Calculated properties

compound & symmetry & functional & SOC-corrected r2SCAN band gap [eV] & measured \\
\hline
C$_{14}$H$_{20}$CaO$_{2}$ & Fdd2, orthorhombic & r2SCAN+SOC & 4.23 & - \\
C$_{18}$F$_{16}$ & P$\bar{1}$, triclinic & r2SCAN+SOC & 2.64 & - \\
C$_{14}$H$_{30}$N$_{2}$O$_{14}$ & P$\bar{1}$, triclinic & r2SCAN+SOC & 4.94 & - \\
ZnTlKCl$_{6}$ & P312, trigonal & r2SCAN+SOC & 2.81 & - \\
CaCl2-type CaBr$_{2}$ & - & r2SCAN+SOC & 4.97 & - \\
C2H12N6O6S2Zn & Fdd2 & r2SCAN+SOC & 5.25 & - \\
C$_{13}$H$_{7}$Cl$_{3}$O$_{2}$ & P$\bar{1}$, triclinic & r2SCAN+SOC & 3.44 & - \\
cubic CeO$_{2}$ & - & r2SCAN+SOC & 2.12 & band gap = 3.2 eV (fluorite, single crystal, UV-visible absorption) \\
TaLi$_{5}$O$_{5}$ & C2/c, monoclinic & r2SCAN+SOC & 4.42 & - \\
CeMgN2 & Pnma & r2SCAN+SOC & 1.01 & - \\
Bi$_{2}$Ba$_{3}$ & R$\bar{3}$c, rhombohedral & r2SCAN+SOC & 0.67 & - \\
Ruddlesden–Popper Ti$_{3}$Sr$_{4}$O$_{10}$ & - & r2SCAN+SOC & 2.26 & Ti3Sr4O10 (I4/mmm): band gap = 3.39 eV (film, 49.3 nm, in the basal plane, ellipsometry and reflectivity) \\
C$_{8}$H$_{20}$N$_{6}$S$_{2}$ & Cc, monoclinic & r2SCAN+SOC & 3.72 & - \\
U$_{7}$K$_{2}$O$_{22}$ & Pbam, orthorhombic & r2SCAN+SOC & 1.36 & - \\
SnCaO$_{3}$ & C2/c, monoclinic & r2SCAN+SOC & 3.06 & SnCaO3 (orthorhombic perovskite): band gap = 4.4 eV \\
VTaAg$_{6}$Se$_{8}$ & P$\bar{4}$m2, tetragonal & r2SCAN+SOC & 0.88 & - \\
Ge3TeSe2 & Cmc21 & r2SCAN+SOC & 0.35 & - \\
Ca$_{7}$SCl$_{12}$ & R$\bar{3}$, rhombohedral & r2SCAN+SOC & 5.18 & - \\
CuBiSrS$_{3}$ & Cmcm, orthorhombic & r2SCAN+SOC & 0.99 & - \\
C$_{14}$H$_{16}$O & P$\bar{1}$, triclinic & r2SCAN+SOC & 3.21 & - \\
InKS$_{2}$ & R$\bar{3}$m, rhombohedral & r2SCAN+SOC & 2.50 & - \\
C$_{16}$H$_{11}$ClO$_{2}$ & P$\bar{1}$, triclinic & r2SCAN+SOC & 2.90 & - \\
KCN$_{7}$ & P2$_{1}$/c, monoclinic & r2SCAN+SOC & 3.65 & - \\
ThAuCsSe$_{3}$ & Cmcm, orthorhombic & r2SCAN+SOC & 2.06 & - \\